{"compound": "HfGeTe₄", "space_group": "Cmc2₁", "method": "HSE06", "theoretical smallest direct gap [eV]": 0.87}
{"compound": "potassium tungstate (K₂WO₄)", "space_group": "C2/m", "method": "HSE06", "theoretical smallest direct gap [eV]": 6.50, "theoretical E_gap with SO coupling [eV]": 6.28}
{"compound": "Cs₂LiScBr₆", "space_group": "R3̄m", "method": "HSE06", "theoretical smallest direct gap [eV]": 4.45}
{"compound": "Ag₂CdGeS₄", "space_group": "Pmn2₁", "method": "HSE06", "theoretical smallest direct gap [eV]": 1.76, "experimental value": "Ag2CdGeS4 (Pna21): band gap = 2.32 eV (UV/vis/NIR diffuse reflectance)"}
{"compound": "Li₅Nb₅W₃O₂₄", "space_group": "P1", "method": "HSE06", "theoretical smallest direct gap [eV]": 4.34, "theoretical E_gap with SO coupling [eV]": 4.24}
{"compound": "hafnium disulfide (HfS₂)", "space_group": "P3̄m1", "method": "PBE", "theoretical smallest direct gap [eV]": 2.07}
{"compound": "Li₅SbO₅", "space_group": "C2/m", "method": "HSE06", "theoretical smallest direct gap [eV]": 5.42, "ρ [g cm⁻³]": 3.71, "energy above the lowest-energy combination of other phases [meV per atom]": -21}
{"compound": "NaBi₅S₈", "space_group": "C2/m", "method": "HSE06", "theoretical smallest direct gap [eV]": 1.46, "theoretical E_gap with SO coupling [eV]": 0.74}
{"compound": "KTlO₂", "space_group": "R3̄m", "method": "r2SCAN", "theoretical smallest direct gap [eV]": 1.36}
{"compound": "CaTa2O6", "space_group": "P2/c", "method": "r2SCAN", "theoretical smallest direct gap [eV]": 3.12}
{"compound": "Rb₂Pb₂Se₃", "space_group": "R3", "method": "HSE06", "theoretical smallest direct gap [eV]": 2.34}
{"compound": "RbCuO₂", "space_group": "Cmcm", "method": "HSE06", "theoretical smallest direct gap [eV]": 3.43}
{"compound": "rubidium tribromide (RbBr₃)", "space_group": "I4/mcm", "method": "r2SCAN", "theoretical smallest direct gap [eV]": 2.37}
{"compound": "K2LiCoBr6", "space_group": "P-3m1", "method": "HSE06", "theoretical smallest direct gap [eV]": 2.73}
{"compound": "La₃ScO₆", "space_group": "P2₁/c", "method": "HSE06", "theoretical smallest direct gap [eV]": 5.95, "ρ [g cm⁻³]": 6.10, "energy above the lowest-energy combination of other phases [meV per atom]": 94}
{"compound": "rubidium trisulfide (Rb₂S₃)", "space_group": "Cmc2₁", "method": "HSE06", "theoretical smallest direct gap [eV]": 2.45}